Simulation summary

Q: What does r2SCAN meta-GGA give for Al2W in Cmcm?
A: The lightness (L*) is 73, the CIELAB a* is -1, the color parameter b* is -3 and the chroma (C*_ab) is 3.

Q: What does r2SCAN meta-GGA give for the (112) surface of Ta5Ge3 in I4/mcm?
A: The E_surf is 2.0 J/m2.

Q: What does r2SCAN+SOC give for holes in In7GaP8 in F-43m (remark: The undoped crystal's own electrons and holes change the coefficient by 10 μV/K or more up to 10¹⁸ per cm³ at 900 K, and the second set's often at heavier doping and lower temperature too. Those values hang on the gap, and on giving electrons and holes the same relaxation time. r2SCAN usually makes a gap too narrow. HSE06 gives these bands a gap of 1.42 eV)?
A: The thermopower at 900 K for a doping level of 1e+18 cm⁻³ is 676 μV K⁻¹, the thermopower at 900 K for a doping level of 1e+19 cm⁻³ is 489 μV K⁻¹, the thermopower at 900 K for a doping level of 1e+20 cm⁻³ is 295 μV K⁻¹ and the thermopower at 900 K for a doping level of 1e+21 cm⁻³ is 117 μV K⁻¹.

Q: What does r2SCAN with HSE06 band edges give for Li on the Si site in 4H-carborundum (site 2a at 0 0 0, in the growth that favours it most) (remark: further charges may be stable)?
A: The formation energy (E_F = E_g/2) is 4.78 eV.

Task: estimate the r2SCAN meta-GGA result for Sn2BaF6 in C2/c.
Answer: number of electrons in occupied 2p states per F atom 5.7 and barycentre of the filled part of the F 2p band referenced to the valence band edge E_v -4.13 eV

Q: What does HSE06 hybrid DFT give for NiSm2BaO5 in Immm (remark: 4f levels left out)?
A: The calculated electronic band gap is 3.6 eV.

Q: What does r2SCAN+U give for CsTl2CeCl6 in P21/c?
A: The number of electrons in occupied 5p states per Cs atom is 6.0, the barycentre of the filled part of the Cs 5p band referenced to the valence band edge E_v is -8.03 eV, the number of electrons in occupied 6s states per Tl atom is 1.9, the barycentre of the filled part of the Tl 6s band referenced to the valence band edge E_v is -4.36 eV, the number of electrons in occupied 6p states per Tl atom is 0.7 and the number of electrons in occupied 5d states per Ce atom is 1.5.

Task: estimate the r2SCAN meta-GGA result for Co2Rh7 in P-31m.
Answer: electric field gradient (EFG) V_zz at cobalt nuclei -0.50 ×10²¹ V/m², EFG asymmetry parameter η at the Co site 0.00, modulus of the cobalt nuclear quadrupole coupling e²Qq/h 5.11 MHz and highest ν_NQR(Co) 1.10 MHz

Task: estimate the r2SCAN+U+rVV10 result for NiSb3O6 in P1.
Answer: site magnetic moment (max.) 1.70 μ_B, spontaneous magnetization 0.00 T and E(lowest non-FM order) − E(FM) -1 meV per magnetic atom

Q: What does PET-OMat-S (machine-learned potential) give for Ba2AgSb in R3m?
A: The lowest Γ-point phonon frequency excluding acoustic modes (imaginary reported as negative) is 44.43 cm-1.

Q: What does r2SCAN meta-GGA give for TaCo3 in P63/mmc?
A: The theoretical density is 12.46 g/cc, the decomposition energy (negative if stable) is 25 meV per atom and the density of states at the Fermi level is 0.60 per eV per atom.
In the lab, TaCo3 (α, Cu3Au type, Pm-3m) shows a density of 12.25 g/cm³ (X-ray density, metastable phase, X-ray diffraction).

Q: What does r2SCAN with HSE06 band edges give for Li on Ca's site in Ca3ZrSi2O9 in P21/c (site 4e at 0.36 0.08 0.39, in the growth that favours it most) (remark: further charges may be stable)?
A: The formation energy (E_F = E_g/2) is 0.18 eV.

Q: What does r2SCAN+rVV10 give for a film of NaCl-type TbTe(100) on tetragonal ZnSnAs2(100) (remark: this method failed a lab check: work of separation)?
A: The work of separation is 0.904 J/m2.

Q: What does r2SCAN+rVV10 give for V(110) on Hf-terminated SrHfO3(010) (remark: this method failed a lab check: a work of adhesion's change between two substrates)?
A: The work of separation is 2.04 J/m2, the interfacial work of adhesion (bounded above by 2γ of the metal) is 2.04 J/m2 and the contact angle θ is 108 degrees.

Task: estimate the r2SCAN meta-GGA result for PdY2Si3 in Imm2.
Answer: DOS at the Fermi level 0.48 per eV per atom

Q: What does r2SCAN+rVV10 with HSE06 band edges give for P63/mmc InGaO3(0001) on Pnma LaInO3(110)?
A: The valence band offset of InGaO3 with respect to LaInO3 is -1.23 eV and the conduction band offset of InGaO3 with respect to LaInO3 is -2.28 eV.

Q: What does SevenNet-0 (machine-learned potential) give for RuCrTa2 in P4/mmm?
A: The formation enthalpy is -0.3 eV atom⁻¹.

Q: What does r2SCAN meta-GGA give for Ga2PdO5 in Pnnm?
A: The net spin moment is 0.0 μ_B/atom.

Task: estimate the r2SCAN meta-GGA result for DyAl in Pm-3m.
Answer: volume per atom 23 Å^3/atom

Task: estimate the r2SCAN+rVV10 result for V40Rb2Sb11Se4Br2 in Imm2.
Answer: volume per atom 17 Å^3/atom

Task: estimate the r2SCAN+rVV10 result for ZrGeTe4 in Cmc21 (remark: without LO-TO splitting).
Answer: highest Γ-point phonon frequency 239 cm-1
Experimentally, it has a highest zone-centre phonon of 240.8 cm⁻¹ (Raman).

Q: What does r2SCAN meta-GGA give for TaWIr2 in Pmma?
A: The volume per atom is 15 Å^3/atom.

Task: estimate the r2SCAN meta-GGA result for ZnTi4C3 in P63/mmc.
Answer: electric field gradient (EFG) V_zz at zinc nuclei -10.2 ×10²¹ V/m², EFG asymmetry parameter η at the Zn site 0.00, modulus of the zinc nuclear quadrupole coupling e²Qq/h 30.2 MHz and highest ν_NQR(Zn) 9.05 MHz

Task: estimate the r2SCAN meta-GGA result for CdMg3O4 in Pmmm.
Answer: maximum polar LO phonon wavenumber 667 cm-1